{"compound": "PtZn2O4", "space_group": "Imma", "method": "DFT-r2SCAN", "modulus of rigidity [GPa]": 56.8, "modulus of elasticity [GPa]": 153, "Poisson's ratio ν": 0.35, "density ρ [g cm⁻³]": 8.28, "bulk modulus −V(∂P/∂V) [GPa]": 168, "universal anisotropic index": 0.47}
{"compound": "MoW3Te2Se6", "space_group": "P-6m2", "method": "r2SCAN+rVV10 shifted to the HSE06 gap", "calculated onset–gap separation (E_onset − E_gap) [eV]": 0.47, "direct optical absorption onset E_onset at 10 μm⁻¹ [eV]": 1.82, "optical absorption coefficient for vertical transitions at a wavelength of 589 nm [per μm]": 20, "ideal solar cell efficiency for a 0.5 μm thick absorber with direct absorption only [%]": 20.1}
{"compound": "tricalcium tungstate", "space_group": "R-3", "system": "Li substituting for Ca", "method": "DFT-HSE06", "(+1/0) defect level above the top of the valence band [eV]": 0.93, "donor ionization energy (+1/0) [eV]": 3.94, "acceptor ionization energy (0/-1) [eV]": 1.21, "(0/-1) defect level below the bottom of the conduction band [eV]": 3.66}
{"compound": "InAu2CuO6", "space_group": "C2/c", "method": "r2SCAN+U+rVV10", "occupation n_5p per In atom": 0.7, "mean energy of the filled indium 5p states measured from the valence band edge [eV]": -3.83, "occupation n_2p per O atom": 4.9, "mean energy of the filled oxygen 2p states measured from the valence band edge [eV]": -3.30}
{"compound": "Na3Sc3SnO8", "space_group": "R-3m", "method": "DFT-r2SCAN", "V_zz(Na) [×10²¹ V/m²]": -0.77, "sodium electric field gradient (EFG) asymmetry parameter": 0.68, "Na NQCC (absolute value) [MHz]": 1.93, "highest pure quadrupole resonance frequency of sodium [MHz]": 1.03, "V_zz(Sc) [×10²¹ V/m²]": 3.23, "scandium electric field gradient (EFG) asymmetry parameter": 0.08}
{"compound": "C16H6O8Pb2", "space_group": "C2/m", "system": "C vacancy, Wyckoff site 4i, x = 0.2, y = 0, z = 0.66", "method": "r2SCAN+rVV10 with HSE06 band edges", "remark": "further charges may be stable", "number of unpaired electrons in the +1 charge state": 1, "number of unpaired electrons in the 0 charge state": 0.00, "number of unpaired electrons in the -1 charge state": 1}
{"compound": "V2MoO8", "space_group": "Cmm2", "system": "-2% biaxial strain in the (001) plane", "experimental value": "unstrained V2MoO8 (Cmm2): volume 13.18 Å³/atom (diffraction)", "method": "DFT-PBEsol", "remark": "doubtful: two programs disagree under PBEsol", "volume [Å3/atom]": 13.1}
{"compound": "SnPt3Y", "space_group": "I4mm", "method": "DFT-r2SCAN", "formation energy [eV per atom]": -0.86}
{"compound": "beta′-CdAg", "method": "DFT-r2SCAN", "average Bader volume of Ag [Å³]": 19.2, "average Bader volume of Cd [Å³]": 18.2}
{"compound": "shandite-type Sn2Co3S2", "experimental value": "saturation moment per atom 0.12 μB (shandite, single crystal, 5 K, VSM hysteresis loop with fit)", "method": "r2SCAN+D4", "net magnetization [μB/atom]": 0.14}
{"compound": "Mn0.75Ti0.25B", "space_group": "Pnma", "system": "random alloy", "method": "DFT-r2SCAN", "formation energy [eV per atom]": -0.53}
{"compound": "Al2GaP3", "space_group": "P3m1", "system": "+1.6% strain along [0001], no Poisson relaxation", "method": "DFT-PBEsol", "minimum optical phonon frequency ω_min at the Γ point (imaginary modes negative) [cm⁻¹]": 85.20}
{"compound": "Co15V2Y2", "space_group": "R-3m", "method": "DFT-r2SCAN", "d ln μ/d ln V of the magnetic moment μ": 0.76, "bulk modulus −V(∂P/∂V) [GPa]": 162}
{"compound": "thallous iodate", "space_group": "R3m", "method": "DFT (LDA)", "minimum optical phonon frequency ω_min at the Γ point (imaginary modes negative) [cm⁻¹]": 53.48}
{"compound": "Sc5SbTe4", "space_group": "Immm", "method": "r2SCAN+rVV10", "d_NN(Sc–Sb) [Å]": 2.88, "d_NN(Sc–Te) [Å]": 2.93}
{"compound": "In2Au", "space_group": "P21/m", "method": "DFT-r2SCAN", "d_NN(Au–In) [Å]": 2.74}